## tetragonal CuAgSc₂S₄ (I4̄, No. 82), 1 + 1 superlattice
GGA-PBEsol results
onset of strong absorption (10 per μm): 2.044 eV
reflectance at 589 nm: 35.92 %
refractive index at 589 nm: 3.888
extinction coefficient at 589 nm: 0.614
refractive index at 193 nm: 1.853
extinction coefficient at 193 nm: 1.431

## Ba5Sb2OSe (P4/mmm)
LDA results
onset of strong absorption (10 per μm): 1.405 eV
reflectance at 589 nm: 30.52 %
refractive index at 589 nm: 2.876
extinction coefficient at 589 nm: 1.238
refractive index at 193 nm: 0.993
extinction coefficient at 193 nm: 1.614

## cubic Ni₂GeO₄ (Fd3̄m, No. 227), at 5 GPa
GGA-PBEsol results
onset of strong absorption (10 per μm): 1.194 eV
reflectance at 589 nm: 18.95 %
refractive index at 589 nm: 2.278
extinction coefficient at 589 nm: 0.705
refractive index at 193 nm: 1.448
extinction coefficient at 193 nm: 1.156

## LaAlO3 (Pm-3m), on the lattice of LaGaO3
GGA-PBEsol results
onset of strong absorption (10 per μm): 4.337 eV
reflectance at 589 nm: 15.51 %
refractive index at 589 nm: 2.300
extinction coefficient at 589 nm: 0.000
refractive index at 193 nm: 2.887
extinction coefficient at 193 nm: 0.895
experiment: unstrained LaAlO3 (R-3c): refractive index = 2 (at 1240 nm, spectroscopic ellipsometry)